First-principles data

[PBEsol] monoclinic RhAgP2O8 (C2/m, #12) (remark: doubtful): volume = 12.0 Å³/atom
[r2SCAN] triclinic Sr2PtAlO6 (P-1, #2): mean Bader charge (Sr) = 1.63 e, mean Bader charge (Pt) = 1.82 e, mean Bader charge (Al) = 2.61 e, mean Bader charge (O) = -1.28 e
[evGW0] orthorhombic BiCdSe2Br (Pnma, #62): theoretical band gap = 2.46 eV
[derived from AMSET without the carriers' screening of phonons (r²SCAN's bands fitted to HSE06's, with spin-orbit coupling), and from the phonons' Boltzmann equation (r²SCAN+rVV10)] monoclinic PbGe3Se4 (Pm, #6): peak figure of merit with holes at 600 K for the lattice scaled from 300 K = 0.421
[optB88-vdW] Au2Cu2Sn (P4/mbm), Sb substituting for Sn, 1 in 6 (remark: doubtful: it includes the strain energy of another functional's geometry): substitution energy = 0.33 eV
[r2SCAN] rhombohedral molybdenum(VI) oxide (R3c, #161): highest mode slope = -2.3 cm-1/GPa, highest mode Gruneisen parameter = -0.06, least Gruneisen parameter of modes from 50 cm-1 = -0.4, bulk modulus = 29 GPa
[r2SCAN] tetragonal La2MgIn9 (P4/mmm, #123): colour CIELAB (L*) = 90, colour CIELAB (a*) = 1, colour CIELAB (b*) = 2, colour CIELAB (C*) = 2
[HSE06] Lu3B5O12 (Pmna), interstitial Lu: transition level above valence band (+3/+2) = 4.78 eV, transition level below conduction band (+3/+2) = 2.39 eV, transition level above valence band (+2/+1) = 5.39 eV, transition level below conduction band (+2/+1) = 1.77 eV, transition level above valence band (+1/0) = 5.89 eV, transition level below conduction band (+1/0) = 1.28 eV
[r2SCAN] SrMgH4 (Cmc21): lattice thermal conductivity along a at 300 K by the Boltzmann equation in r2SCAN = 5.32 W/(m K), lattice thermal conductivity along b at 300 K by the Boltzmann equation in r2SCAN = 1.92 W/(m K), lattice thermal conductivity along c at 300 K by the Boltzmann equation in r2SCAN = 2.84 W/(m K), free path beyond which half of the heat is carried at 300 K by the Boltzmann equation in r2SCAN = 26.5 nm, mean lattice thermal conductivity with one isotope of each element at 300 K by the Boltzmann equation in r2SCAN = 3.43 W/(m K), share of the heat-carrying phonons' scattering that is by four-phonon collisions at 300 K by the Boltzmann equation in r2SCAN = 19.0 %
[r²SCAN+rVV10] amorphous AlHfSiOxNy (Al:Hf:Si = 59:26:15, O:N = 68:32) (remark: a learned potential made the glass): Cahill-Pohl minimum thermal conductivity at 300 K = 1.2 W/(m K), Cahill-Pohl minimum thermal conductivity at high temperature = 1.5 W/(m K), longitudinal speed of sound = 6.38 km/s, transverse speed of sound = 3.50 km/s
[GW (G0W0 from r²SCAN)] BiScTeO6 (P-31c): theoretical least direct gap = 4.05 eV, quasiparticle weight at valence top = 0.78, quasiparticle weight at conduction bottom = 0.81, theoretical band gap with spin-orbit coupling = 3.75 eV, theoretical least direct gap with spin-orbit coupling = 3.75 eV
[r2SCAN] orthorhombic Mg2CuIn (Amm2, #38): states at the Fermi level per eV per atom of its element (Cu 3d) = 0.055, states at the Fermi level per eV per atom of its element (In 5s) = 0.064, states at the Fermi level per eV per atom of its element (In 5p) = 0.45
[r2SCAN] monoclinic K2Na2IrO4(010) slab (P2_1/c, #14), outermost layer 2 O, subsurface 2 Na: moment within spheres of topmost atoms (Ir) = 1.12 μB
[r2SCAN] tetragonal ordered LiTiNiGa0.5Al0.5 (P-4m2, #115): volume = 12.7 Å³/atom
[r²SCAN+U+rVV10] trigonal TlMnCrI6 (P312, #149): effective density of valence states at 300 K = 2.1e+19 per cm³, distance to the next valence band of its spin = 0.35 eV, distance to the valence top of the other spin = 0.31 eV
[DD-r²SCANH with spin-orbit coupling] cubic ordered Mg0.25Zn0.75O (Pm-3m, #221): theoretical band gap = 4.06 eV [measured: Mg0.25Zn0.75O (alloy, P63mc): band gap = 3.83 eV (film, optical absorption)]
[r²SCAN+U] cubic K4AgNp3O12 (Im-3m, #229): magnetic moment = 0.00 μB/atom
[r2SCAN] orthorhombic CuAgZn (Imm2, #44): states at the Fermi level per eV per atom of its element (Cu 3d) = 0.075, states at the Fermi level per eV per atom of its element (Ag 4d) = 0.040, states at the Fermi level per eV per atom of its element (Zn 3d) = 0.006
[B1WC] tetragonal indium(III) phosphate (I-4, #82): volume = 17.7 Å³/atom [measured: InPO4 (Cmcm): volume = 11.75 Å³/atom (diffraction)]
[r2SCAN] PuSi (Pnma): magnetisation = 1.54 T, spin polarisation at Fermi level = 47 % [measured: saturation moment per atom = 0.165 μB (saturation magnetisation)]
[r²SCAN+rVV10] orthorhombic CsK2PtO2 (Pnnm, #58): electron effective mass = 9.10 m_e
[r2SCAN] orthorhombic Ni8SiP2 (Immm, #71): elastic constant (C44) = 97.1 GPa, elastic constant (C55) = 82.5 GPa, elastic constant (C66) = 101 GPa
[r2SCAN] hexagonal RhNb3Se6 (P6_322, #182): resistivity times mean free path along worst axis = 65.9 ×10⁻¹⁶ Ω m²
[r2SCAN] orthorhombic ordered HfGe0.5Si0.5 (Amm2, #38): reflectance (450 nm) = 47 %, reflectance (550 nm) = 48 %, reflectance (633 nm) = 50 %, reflectance (650 nm) = 51 %